Computed values

Pt$_{3}$Mg (I4/mmm)
functional: r²SCAN
E_above_hull: 26 meV/atom
E$_{coh}$: 5.29 eV per atom
electronic DOS g(E$_{F}$): 0.75 per eV per atom
bare Sommerfeld coefficient: 7.08 mJ/(mol K²)
theoretical density: 16.62 g/cm³
formation energy E$_{f}$ calculated with spin–orbit coupling (SOC): -0.570 eV per atom
measured: Pt3Mg (Pm-3m): formation enthalpy = -178 kJ/mol (powder, 298 K, solution calorimetry in tin)